Task: estimate the r2SCAN+rVV10 shifted to the HSE06 gap result for NbNaCl6 (P2_1/c, no. 14).
Answer: onset of direct absorption at 1 per μm 3.49 eV, calculated onset above band gap 0.09 eV, onset of direct absorption at 10 per μm 3.67 eV, direct absorption at 589 nm 0.00 per μm and efficiency of an ideal solar cell 0.5 μm thick by direct absorption 1.3 %

Q: What does DFT (r2SCAN) give for ZnMn2C (P6_3/mmc, no. 194)?
A: The volume is 11.4 Å³/atom.

Task: estimate the DFT (r2SCAN) result for Au4Pd4Ba3 (I-43m, no. 217).
Answer: field gradient Vzz (Ba) -13.5 ×10²¹ V/m², field gradient's asymmetry (Ba) 0.00, quadrupole coupling size (Ba) 76.9 MHz, highest NQR line (Ba) 38.4 MHz, field gradient Vzz (Pd) -8.56 ×10²¹ V/m² and field gradient's asymmetry (Pd) 0.00

Q: What does DFT (r2SCAN) give for LaMgPt2Ga2 (P-3m1)?
A: The permittivity at 633 nm (ε1) is -4.3 and the permittivity at 633 nm (ε2) is 11.

Task: estimate the DFT (r2SCAN) result for BaLaB2O6 (C2/c, no. 15).
Answer: quadrupole coupling size (La) 40.6 MHz, highest NQR line (La) 8.37 MHz, field gradient Vzz (B) 2.64 ×10²¹ V/m², field gradient's asymmetry (B) 0.09, quadrupole coupling size (B) 2.60 MHz and highest NQR line (B) 1.30 MHz

Q: What does hybrid DFT (HSE06) give for interstitial Co in MgCoBO4 (Pnma)?
A: The transition level above valence band (+2/0) is 2.51 eV, the transition level below conduction band (+2/0) is 1.89 eV, the transition level above valence band (0/-1) is 4.30 eV and the transition level below conduction band (0/-1) is 0.10 eV.

Task: estimate the DFT (PBEsol) result for Mg3BeSe4 (P-43m).
Answer: formation energy -1.07 eV/atom

Task: estimate the DFT (r2SCAN) result for HfAlBO5 (C2/c, no. 15).
Answer: density 6.91 g/cm³, energy above competing phases 95 meV/atom and cohesive energy 6.97 eV/atom

Q: What does DFT (r2SCAN) give for Sn2CdAs2 (I4_1/amd, no. 141)?
A: The volume is 30.0 Å³/atom.

Q: What does mTASK give for zinc blende MgTe (+0.8% uniaxial strain along [001])?
A: The calculated band gap is 4.84 eV.
As measured, unstrained MgTe (F-43m) has a band gap of 3.6 eV.

Q: What does r2SCAN+rVV10 give for BiLaCa (I4/mmm, no. 139)?
A: The permittivity at 633 nm (ε1) is 8.9 and the permittivity at 633 nm (ε2) is 6.2.

Task: estimate the r2SCAN+rVV10 result for ScAgCsCl5 (C2/c, no. 15).
Answer: energy above hull 58 meV/atom, cohesive energy 3.85 eV/atom and density 3.35 g/cm³

Task: estimate the DFT (r2SCAN) result for RbTlGeO3 (P-1).
Answer: hole mass (at 12° from [110]) 1.8 m_e, hole mass (at 10° from [1−10]) 4.9 m_e and hole mass (at 6° from the normal to the ab plane) 21 m_e

Q: What does r2SCAN+D3(BJ)-ATM give for HgCa2F6 (Immm, no. 71)?
A: The calculated band gap is 3.70 eV.

Task: estimate the r2SCAN+D4 result for Zn3CdMgS5 (R3m, no. 160) (+2% biaxial strain in the (0001) plane, other dimensions held).
Answer: energy relative to the unstrained cell 8.217 meV/atom and mean in-plane stress, positive in tension 3.002 GPa

Q: What does r2SCAN+DMFT at 600 K with U = 8.5 eV, J = 0.93 eV and a fixed double counting give for Pd3B (Pnma, no. 62) (u: 8.5, j: 0.93, double counting: fixed, bands: r2scan, kelvin: 600)?
A: The magnetic ions' share of the states at the poorer edge of the gap by DMFT, taken as 0 if there is no gap or a wide band sets it is 0.00 %.

Task: estimate the r2SCAN+rVV10 result for a film of Al(111) on CaCl2(010) (remark: this method failed a lab check: work of separation).
Answer: work of separation 0.236 J/m²

Q: What does r2SCAN+U+rVV10 give for C2H14CuF8N2O4V2 (P-1)?
A: The bulk modulus is 40 GPa.

Task: estimate the r2SCAN+U result for V4CrFeO12 (C2, no. 5).
Answer: vibrational free energy (50 K) 75 meV/atom, vibrational free energy (100 K) 74 meV/atom, vibrational free energy (200 K) 66 meV/atom, vibrational free energy (298 K) 51 meV/atom, vibrational free energy (600 K) -29 meV/atom and vibrational free energy (1000 K) -189 meV/atom

Q: What does DFT (r2SCAN) give for Rh4Zr3Mg (R-3m, no. 166)?
A: The field gradient Vzz (Mg) is 0.20 ×10²¹ V/m², the field gradient's asymmetry (Mg) is 0.00, the quadrupole coupling size (Mg) is 0.971 MHz and the highest NQR line (Mg) is 0.291 MHz.

Q: What does DFT (r2SCAN) give for Zn2HgMgO4 (Pmm2, no. 25)?
A: The calculated band gap is 0.47 eV.

Task: estimate the DFT (r2SCAN) result for Pt5Pd2Fe (I4/mmm, no. 139).
Answer: field gradient Vzz (Fe) -1.20 ×10²¹ V/m², field gradient's asymmetry (Fe) 0.00 and field gradient's asymmetry (Pd) 0.00

Task: estimate the r2SCAN+rVV10 result for amorphous Al87Ti13 oxide (remark: a learned potential made the glass).
Answer: electronic dielectric constant 3.13 and static dielectric constant 10.4

Q: What does DFT (PBEsol) give for WZnN2 (P6_3/mmc, no. 194)?
A: The elastic constant C33 is 486.4 GPa, the elastic constant C44 is 58.35 GPa, the Poisson's ratio (Hill average) is 0.319, the longitudinal speed of sound in a polycrystal is 6.125 km/s, the transverse speed of sound in a polycrystal is 3.158 km/s and the elastic Debye temperature is 493.0 K.